{"formula": "Sc3InAlN5", "sg": "Cm", "xc": "GGA-PBEsol", "lattice constant a [Å]": 9.892, "lattice constant b [Å]": 4.461, "lattice constant c [Å]": 6.959, "density [g/cm³]": 5.274, "mean distance to the nearest neighbour [Å]": 2.131, "β of the conventional cell [°]": 134.7}
{"formula": "antifluorite beryllium carbide", "case": "-0.8% axial strain in the [111] direction", "observed": "unstrained Be2C (CaF2 type, Fm-3m): a = 4.33 Å; unstrained Be2C (Fm-3m): density = 2.42 g/cm³", "xc": "GGA-PBEsol", "lattice constant a [Å]": 4.301, "density [g/cm³]": 2.507, "mean distance to the nearest neighbour [Å]": 1.851, "shortest distance from C to its first shell of neighbours [Å]": 1.851, "longest distance from C to its first shell of neighbours [Å]": 1.866, "mean transverse strain [%]": 0.093}
{"formula": "L10 AuCu", "case": "(001) in-plane biaxial strain of +1.5%", "observed": "unstrained AuCu (tetra-auricupride, P4/mmm): density = 15.03 g/cm³; unstrained AuCu (P4/mmm): a = 2.8, c = 3.67 Å (diffraction)", "xc": "GGA-PBEsol", "lattice constant a [Å]": 2.883, "lattice constant c [Å]": 3.434, "density [g/cm³]": 15.15, "mean distance to the nearest neighbour [Å]": 2.666, "shortest distance from Au to its first shell of neighbours [Å]": 2.666, "longest distance from Au to its first shell of neighbours [Å]": 2.883}
{"formula": "rock-salt hafnium carbide", "sg": "Fm-3m", "observed": "a = 4.64 Å (powder, X-ray diffraction), density = 12.7 g/cm³ (ceramic, 298 K)", "xc": "GGA-PBEsol", "lattice constant a [Å]": 4.607, "density [g/cm³]": 12.94, "mean distance to the nearest neighbour [Å]": 2.304}
{"formula": "lead titanate", "sg": "P4mm", "case": "(001) in-plane biaxial strain of +1.5%", "observed": "unstrained PbTiO3 (P4mm): density = 7.96 g/cm³; unstrained PbTiO3 (tetragonal, P4mm): a = 3.902, c = 4.147 Å", "xc": "GGA-PBEsol", "lattice constant a [Å]": 3.929, "lattice constant c [Å]": 4.042, "density [g/cm³]": 8.063, "mean distance to the nearest neighbour [Å]": 2.014, "shortest distance from Ti to its first shell of neighbours [Å]": 1.784, "longest distance from Ti to its first shell of neighbours [Å]": 1.983}
{"formula": "In3Al2N5", "sg": "R3m", "case": "Pb substituting for In (site 2 of 3), 1 in 12", "xc": "GGA-PBE", "lattice constant a [Å]": 3.387, "lattice constant c [Å]": 42.19, "mean distance from the doped site to its 4 nearest neighbours [Å]": 2.248, "change in volume per atom [%]": 1.194}
{"formula": "Ti2PtAu", "sg": "P4/mmm", "xc": "GGA-PBEsol", "lattice constant a [Å]": 2.816, "lattice constant c [Å]": 7.852}
{"formula": "NaN3", "sg": "R-3m", "observed": "a = 3.63, c = 15.2 Å (NaHF2 type, hexagonal axes), density = 1.846 g/cm³ (F5_1, trigonal)", "xc": "r²SCAN", "lattice constant a [Å]": 3.588, "lattice constant c [Å]": 15.27, "density [g/cm³]": 1.902, "mean distance to the nearest neighbour [Å]": 1.505, "shortest distance from Na to its first shell of neighbours [Å]": 2.481, "longest distance from Na to its first shell of neighbours [Å]": 2.481}
{"formula": "InGaNAs", "sg": "R3m", "case": "O incorporated on the N sublattice, 1 in every 7 substituted", "xc": "GGA-PBE", "lattice constant a [Å]": 3.843, "lattice constant c [Å]": 18.67, "mean distance from the doped site to its nearest neighbour [Å]": 1.978, "change in volume per atom [%]": 1.165}
{"formula": "C", "sg": "Fd-3m", "case": "at 8 GPa", "observed": "C (diamond, Fd-3m) at ambient pressure: a = 3.567 Å (298 K, natural specimen, X-ray diffraction), density = 3.52 g/cm³ (CVD)", "xc": "GGA-PBEsol", "lattice constant a [Å]": 3.533, "density [g/cm³]": 3.617, "mean distance to the nearest neighbour [Å]": 1.530, "shortest distance from C to its first shell of neighbours [Å]": 1.530, "longest distance from C to its first shell of neighbours [Å]": 1.530, "change in volume [%]": -1.709}
{"formula": "ceria (CeO2)", "sg": "Fm-3m", "observed": "a = 5.412 Å (fluorite, powder, calcined at 900 °C, XRD), density = 7.22 g/cm³", "xc": "GGA-PBEsol", "lattice constant a [Å]": 5.398, "density [g/cm³]": 7.269, "mean distance to the nearest neighbour [Å]": 2.337, "shortest distance from Ce to its first shell of neighbours [Å]": 2.337, "longest distance from Ce to its first shell of neighbours [Å]": 2.337}
{"formula": "H2CdO2", "sg": "P-3m1", "case": "-0.8% biaxial strain in the (0001) plane", "observed": "unstrained H2CdO2 (C6, P-3m1): density = 4.81 g/cm³; unstrained H2CdO2 (CdI2 type, P-3m1): a = 3.48, c = 4.67 Å", "xc": "PBE+D3(BJ)", "lattice constant a [Å]": 3.528, "lattice constant c [Å]": 4.625, "density [g/cm³]": 4.878, "mean distance to the nearest neighbour [Å]": 1.251, "strain normal to the (0001) plane [%]": 0.693}
{"formula": "InAlP2", "sg": "P-4m2", "case": "-0.8% uniaxial strain along [110]", "xc": "GGA-PBEsol", "lattice constant a [Å]": 3.997, "lattice constant c [Å]": 5.682, "density [g/cm³]": 3.726, "mean distance to the nearest neighbour [Å]": 2.418, "shortest distance from P to its first shell of neighbours [Å]": 2.382, "longest distance from P to its first shell of neighbours [Å]": 2.526}
{"formula": "Zn2SeTe", "sg": "P-4m2", "case": "(001) in-plane biaxial strain of -2.4%", "xc": "GGA-PBEsol", "lattice constant a [Å]": 4.046, "lattice constant c [Å]": 5.998, "density [g/cm³]": 5.705, "mean distance to the nearest neighbour [Å]": 2.486, "shortest distance from Se to its first shell of neighbours [Å]": 2.453, "longest distance from Se to its first shell of neighbours [Å]": 2.453}
{"formula": "La4PbSb2", "sg": "I-42d", "case": "(001) in-plane biaxial strain of +2.4%", "xc": "GGA-PBE", "lattice constant a [Å]": 10.01, "lattice constant c [Å]": 9.639, "density [g/cm³]": 6.921, "mean distance to the nearest neighbour [Å]": 3.243, "shortest distance from La to its first shell of neighbours [Å]": 3.224, "longest distance from La to its first shell of neighbours [Å]": 3.906}
{"formula": "rhombohedral aluminum carbide", "case": "(0001) in-plane biaxial strain of -0.8%", "observed": "unstrained Al4C3 (9R, R-3m): a = 3.33, c = 24.89 Å (X-ray diffraction); unstrained Al4C3 (hexagonal, R-3m): density = 2.95 g/cm³ (298 K)", "xc": "GGA-PBEsol", "lattice constant a [Å]": 3.312, "lattice constant c [Å]": 25.05, "density [g/cm³]": 3.014, "mean distance to the nearest neighbour [Å]": 1.960, "shortest distance from Al to its first shell of neighbours [Å]": 1.920, "longest distance from Al to its first shell of neighbours [Å]": 2.175}
{"formula": "silver", "observed": "a = 4.086 Å (fcc), density = 10490 kg/m³ (>99% pure)", "xc": "GGA-PBEsol", "lattice constant a [Å]": 4.051, "density [g/cm³]": 10.78, "mean distance to the nearest neighbour [Å]": 2.865, "shortest distance from Ag to another atom [Å]": 2.865}
{"formula": "BaMg2Sb2", "sg": "P-3m1", "case": "under 1.5 GPa pressure", "observed": "BaMg2Sb2 (Al2CaSi2 type, P-3m1) at ambient pressure: density = 4.47 g/cm³ (X-ray density); BaMg2Sb2 (P-3m1) at ambient pressure: a = 4.768, c = 8.129 Å (polycrystal, powder X-ray diffraction)", "xc": "GGA-PBEsol", "lattice constant a [Å]": 4.709, "lattice constant c [Å]": 7.955, "density [g/cm³]": 4.668, "mean distance to the nearest neighbour [Å]": 2.975, "shortest distance from Ba to its first shell of neighbours [Å]": 3.432, "longest distance from Ba to its first shell of neighbours [Å]": 3.432}
{"formula": "smithsonite (ZnCO3)", "sg": "R-3c", "case": "at 2.5 GPa", "observed": "ZnCO3 (rhombohedral, R-3c) at ambient pressure: density = 4.398 g/cm³; ZnCO3 (smithsonite, R-3c) at ambient pressure: a = 4.653, c = 15.026 Å", "xc": "GGA-PBEsol", "lattice constant a [Å]": 4.640, "lattice constant c [Å]": 14.73, "density [g/cm³]": 4.549, "mean distance to the nearest neighbour [Å]": 1.449, "shortest distance from Zn to its first shell of neighbours [Å]": 2.089, "longest distance from Zn to its first shell of neighbours [Å]": 2.089}
{"formula": "Cu", "sg": "Fm-3m", "observed": "a = 3.61 Å (cubic), density = 8900 kg/m³ (300 K)", "xc": "r²SCAN", "lattice constant a [Å]": 3.580, "density [g/cm³]": 9.197, "mean distance to the nearest neighbour [Å]": 2.532, "mean distance from Cu to its 12 nearest neighbours [Å]": 2.532}
{"formula": "cubic boron arsenide", "case": "under 5 GPa pressure", "observed": "BAs (F-43m) at ambient pressure: density = 5.22 g/cm³; BAs (cubic, F-43m) at ambient pressure: a = 4.777 Å (298 K)", "xc": "GGA-PBEsol", "lattice constant a [Å]": 4.728, "density [g/cm³]": 5.388, "mean distance to the nearest neighbour [Å]": 2.047, "shortest distance from As to its first shell of neighbours [Å]": 2.047, "longest distance from As to its first shell of neighbours [Å]": 2.047, "change in volume [%]": -3.257}
{"formula": "AlBN2", "sg": "R3m", "case": "(11-20) in-plane biaxial strain of -3%", "xc": "GGA-PBEsol", "lattice constant a [Å]": 2.799, "lattice constant c [Å]": 13.60, "density [g/cm³]": 3.466, "mean distance to the nearest neighbour [Å]": 1.600, "shortest distance from Al to its first shell of neighbours [Å]": 1.779, "longest distance from Al to its first shell of neighbours [Å]": 1.834}
{"formula": "AuAg2Bi2", "sg": "Cmce", "case": "(100) in-plane biaxial strain of +1.2%", "xc": "r²SCAN", "lattice constant a [Å]": 10.66, "lattice constant b [Å]": 8.858, "lattice constant c [Å]": 5.027, "density [g/cm³]": 11.63, "mean distance to the nearest neighbour [Å]": 2.927, "shortest distance from Ag to its first shell of neighbours [Å]": 2.872}
{"formula": "wurtzite AlN", "sg": "P63mc", "case": "-1.5% uniaxial strain along [1-100]", "observed": "unstrained AlN (2H, P63mc): a = 3.11, c = 4.98 Å; unstrained AlN (point group 6mm, P63mc): density = 3.26 g/cm³", "xc": "GGA-PBEsol", "lattice constant a [Å]": 3.083, "lattice constant c [Å]": 4.998, "density [g/cm³]": 3.277, "mean distance to the nearest neighbour [Å]": 1.882, "shortest distance from Al to its first shell of neighbours [Å]": 1.882, "longest distance from Al to its first shell of neighbours [Å]": 1.902}